Within PBEsol, AgCuSn2 in P-3m1 is found to have a lowest zone-center optical phonon frequency (negative if imaginary) of 97.14 1/cm, a basal-plane resistivity due to electron-phonon scattering at 300 K of 6.997 μΩ cm, a phonon-limited electrical resistivity ρc at 300 K of 11.16 μΩ cm, an electron-phonon interaction constant lambda of 0.388 and an electron mean free path at 300 K of 13.18 nm. Within Buckingham (force field), rutile (titanium(IV) oxide) (+1% biaxial strain in the (001) plane, other dimensions held) is found to have a lowest zone-center optical phonon frequency (negative if imaginary) of 161.8 1/cm. LuOs2B2 in Fddd was studied in r²SCAN, where its modulus of rigidity equals 35 GPa and its Young's modulus E equals 99 GPa. Within HSE06+D3, digallium trisulfide in I-4m2 is found to have a calculated band gap of 2.44 eV. Experiment gives Ga2S3 (Cc) a band gap of 2.8 eV. Nb3O6Y in P-62m was studied in r²SCAN, where its formation energy equals -2.99 eV/atom. Within SevenNet-0 (machine-learned potential), CNNbTi in P3m1 is found to have a second-order elastic constant C44 of 73.52 GPa, a Poisson's ratio (Voigt–Reuss–Hill average) of 0.304, a speed of sound (longitudinal, polycrystalline) of 8.021 km/s, a S-wave velocity of the polycrystalline material of 4.253 km/s and a θD from elastic constants of 640.1 K. Experimentally, CNNbTi (alloy, Fm-3m) has a Poisson's ratio of 0.22 (sound velocity). NaCl-type strontium monotelluride (+3.6% biaxial strain in the (111) plane) was studied in GW (G0W0 from PBE), where its calculated band gap equals 2.70 eV. When unstrained SrTe (Fm-3m) is measured, the smallest direct gap is 3.6 eV (optical spectroscopy). HfPtS4 in P2/m (+0.75% biaxial strain in the (100) plane) was studied in HSE03, where its calculated band gap equals 1.14 eV. thallium magnesium trichloride in Pnma was studied in a hybrid's calculation of manganese's light (HSE06 ΔSCF on r2SCAN+U's structure, scaled to measurement), where its Mn²⁺ photoluminescence (PL) energy equals 2.14 eV. Within r2SCAN+D4, orthorhombic SiSe2 in Ibam is found to have a mass density of 3.62 g/cm³ and an energy above the lowest-energy combination of other phases of 12 meV atom⁻¹. In experiments on it, the density is 3.65 g/cm³. cubic rubidium trichloromanganate was studied in r2SCAN+U+rVV10, where its minimum energy spacing between the highest and second-highest valence bands near the band edge equals 0.00 eV, its smallest principal effective mass of holes equals 2.49 m_e, its effective hole mass mh* along the direction of largest mass equals 2.49 m_e and its splitting between the top two valence bands at the VBM equals 0.00 eV. Within r²SCAN, Cu3FeO8Pd in R-3m is found to have a formation energy of -0.56 eV/atom. Within PBEsol, BiInN3Sc in I4mm is found to have a formation energy of -0.28 eV/atom. FeNaNiO3 in P3m1 was studied in r²SCAN (remark: the magnetic order is undecided), where its net magnetic moment μ equals 0.00 μB/atom. GeO5SrTi in C2/c was studied in r²SCAN, where its bulk modulus K equals 127 GPa. NdRh4B4 in P42/nmc was studied in r²SCAN, where its mean atomic volume equals 11.9 Å^3/atom.